Calculated properties

Formula & Symmetry & Case & lab value & Functional & Remark & Result \\
\hline
ZnRh2O4 spinel & - & In substituting for Zn, in the growth that favours it most & - & r2SCAN with HSE06 band edges & further charges may be stable & defect formation energy of the 0 charge state for EF at the valence band edge 2.35 eV \\
PuRuAsH2 & Cmcm & - & - & DFT (r2SCAN) & - & atomic volume 12.4 Å3/atom \\
C3H4N6O4 & Pna21, No. 33 & - & - & r2SCAN+rVV10 shifted to the HSE06 gap & - & calculated absorption onset energy minus bandgap 0.19 eV; direct absorption edge (α = 10 μm⁻¹) 2.58 eV; direct-transition absorption coefficient α(589 nm) 0.00 per μm; ideal solar cell efficiency for a 0.5 μm thick absorber with direct absorption only 9.1 % \\
Fe3 Sn2 & R-3m, No. 166 & -3% biaxial strain in the (0001) plane & unstrained Fe3 Sn2 (R-3m): net moment = 1.18 μB/atom (roughly, at 5 K) & DFT (r2SCAN) & - & magnetic moment per atom 1.32 μB/atom \\
Mo2 Ni1 Rh1 & Pmmm, No. 47 & - & - & MACE-MPA-0 (machine-learned potential) & - & lowest q = 0 optical phonon frequency ν_opt (minus sign if imaginary) 101.6 1/cm \\
CePtAl5 & P4/mmm & - & - & DFT (r2SCAN) & - & shortest Pt–Al bond length 2.57 Å; first-neighbor distance r(Al–Al) 2.76 Å; shortest Ce–Al bond length 3.02 Å \\
Dy2GeSe & C2/c & (001) surface & - & DFT (r2SCAN) & - & surface energy 0.77 J/m2 \\
Cl8 Cs1 Rb2 Tc1 & P2/m, No. 10 & - & - & r2SCAN+rVV10 & - & hull distance 63 meV per atom; cohesive energy per atom 3.31 eV/atom; mass density 3.28 g/cm3 \\
B6 Ge2 O16 Sr3 & P-1, No. 2 & conduction-band electrons & - & HSE06 + spin-orbit coupling & - & Seebeck coefficient α for a doping density of 1e+18/cm³ at 300 K -426 μV/K; Seebeck coefficient α for a doping density of 1e+19/cm³ at 300 K -233 μV/K; Seebeck coefficient α for a doping density of 1e+20/cm³ at 300 K -80 μV/K; Seebeck coefficient α for a doping density of 1e+21/cm³ at 300 K -17 μV/K \\
CdMg2Cu2 & I4/mmm & - & - & hybrid DFT (HSE06) & - & calculated VBM–CBM gap 0.00 eV \\
AgCr5S8 & P21/m & - & - & DFT (r2SCAN) & - & bulk/shear modulus ratio 2.56; longitudinal wave velocity 4.93 km s⁻¹; shear wave velocity 2.50 km s⁻¹; average sound velocity 2.80 km s⁻¹; Debye temperature TD 317 K; minimum lattice thermal conductivity 0.80 W/(m·K) \\
Fm-3m PbS(110) with a P-4m2 AlInAs2(100) [zincblende (110)] overlayer, fit 2 & - & - & - & r2SCAN+rVV10 & - & work of separation W_sep 1.23 J/m2; shortest distance across the interface 2.30 Å; interfacial dipole shift 1.06 eV \\
Li1 Mg1 Na1 Te2 & P3m1, No. 156 & - & - & r2SCAN+D3(BJ) & - & formation energy -1.15 eV/atom \\
As2 Ba4 S1 & I-42d, No. 122 & - & - & r2SCAN+rVV10 & - & bulk/shear modulus ratio 1.68; longitudinal wave velocity 3.49 km s⁻¹; shear wave velocity 2.01 km s⁻¹; average sound velocity 2.23 km s⁻¹; Debye temperature TD 206 K; minimum lattice thermal conductivity 0.40 W/(m·K) \\
Ca1 Li1 O9 P3 & P-1, No. 2 & - & - & DFT (r2SCAN) & - & bulk/shear modulus ratio 1.67; longitudinal wave velocity 5.92 km s⁻¹; shear wave velocity 3.42 km s⁻¹; average sound velocity 3.79 km s⁻¹; Debye temperature TD 496 K; minimum lattice thermal conductivity 1.4 W/(m·K) \\
Bi7 O28 Si8 Ta1 & P1, No. 1 & - & - & hybrid DFT (HSE06) & - & calculated VBM–CBM gap 2.38 eV \\